First-principles data

Au3Zn (space group I4/mmm) by r2SCAN -> bulk modulus B$_{0}$ 147 GPa
Cu1 O3 Sc1 (space group P6$_{3}$/mmc, hexagonal) by r2SCAN -> magnetization M 0.00 Bohr magnetons per atom
B2 RuAl (space group Pm-3m), -0.75% biaxial strain in the (111) plane by PBEsol -> lattice parameter a 2.966 Å, density ρ 8.152 g/cm3, average nearest-neighbor distance 2.561 Å, shortest center-to-vertex distance in the Al coordination polyhedron 2.561 Å, maximum first-shell bond length around aluminum 2.590 Å, ε$_{zz}$ (z normal to the (111) plane) 0.500 % [experiment: unstrained RuAl (Pm-3m): a = 2.992 Å (diffraction); unstrained RuAl (B2, Pm-3m): density = 7.95 g/cm³]
Al1 F6 K1 Li2 (space group P6$_{3}$/m, hexagonal) by r2SCAN -> magnetization M 0.00 Bohr magnetons per atom
Na4 Sb3 Sn1 (space group Pmm2, orthorhombic) by r²SCAN+rVV10 -> density ρ 4.61 g/cm3, energy above the convex hull of competing phases 42 meV/atom, atomisation energy per atom 2.44 eV atom⁻¹, DOS at E$_{F}$ 0.16 per eV per atom
Co1 In7 Ni8 (space group Cm, monoclinic), double counting: fixed, kelvin: 600 by PBEsol+DMFT at 600 K with a fixed double counting, paramagnetic -> band gap of the paramagnetic state from DMFT 0.0 eV, m*/m$_{band}$ (DMFT) 1.6, DMFT Sommerfeld coefficient C$_{el}$/T per formula unit 38.4 mJ/(mol K²), largest long-lived local moment along one axis in paramagnetic DMFT 0.6 Bohr magnetons, largest DMFT instantaneous local moment m$_{inst}$ along the spin quantisation axis 1.53 Bohr magnetons
Ga2 Hf1 Se4 (space group P$\bar{3}$m1, trigonal) by r²SCAN+D4 -> magnetization M 0.00 Bohr magnetons per atom
Ge1 In4 O4 (space group I$\bar{4}$, tetragonal) by r2SCAN -> volume 19.6 A^3/atom